Computed values

crystal, space group, method, result, experiment
SiO2, C2/m, HSE06, theoretical minimum vertical gap between the valence and conduction bands 8.48 eV, "SiO2 (P42/mnm): optical gap 8.75 eV (single crystal, 290 K, optical absorption threshold)"
monoclinic LiBiAs2O7, C2, HSE06, theoretical minimum vertical gap between the valence and conduction bands 4.54 eV; theoretical E_g (with SOC) 3.92 eV; theoretical smallest same-k valence-to-conduction gap with SOC 4.04 eV, -
rhombohedral barium hydride nitride, R-3m, HSE06, theoretical minimum vertical gap between the valence and conduction bands 2.24 eV; theoretical E_g (with SOC) 1.97 eV, -
Ba6Sb2PN, P21/c, HSE06, theoretical minimum vertical gap between the valence and conduction bands 1.36 eV; theoretical E_g (with SOC) 1.35 eV; theoretical smallest same-k valence-to-conduction gap with SOC 1.35 eV, -
orthorhombic Rb2AgCuCl4, Fddd, HSE06, theoretical minimum vertical gap between the valence and conduction bands 3.62 eV; theoretical E_g (with SOC) 3.50 eV, -
orthorhombic Sb(SH)S, Pnma, HSE06, theoretical minimum vertical gap between the valence and conduction bands 2.72 eV; theoretical E_g (with SOC) 2.36 eV; theoretical smallest same-k valence-to-conduction gap with SOC 2.69 eV, -
triclinic RbCoRuF6, P-1, HSE06, theoretical minimum vertical gap between the valence and conduction bands 2.53 eV, -
trigonal TlCeCoF6, P-31c, HSE06, theoretical minimum vertical gap between the valence and conduction bands 4.41 eV, -
Ba2HfTiS6, Fm-3m, r2SCAN, theoretical minimum vertical gap between the valence and conduction bands 0.31 eV; theoretical E_g (with SOC) 0.26 eV, -
tetragonal CaMgSe2, P4/mmm, HSE06, theoretical minimum vertical gap between the valence and conduction bands 2.29 eV; theoretical E_g (with SOC) 2.00 eV; theoretical smallest same-k valence-to-conduction gap with SOC 2.14 eV, -
monoclinic Cs3RbAg2Sb2, Pm, r2SCAN+rVV10, theoretical minimum vertical gap between the valence and conduction bands 1.37 eV; theoretical E_g (with SOC) 1.33 eV, -
Cs2Cu2SeS, Amm2, HSE06, theoretical minimum vertical gap between the valence and conduction bands 2.61 eV; theoretical E_g (with SOC) 2.60 eV, -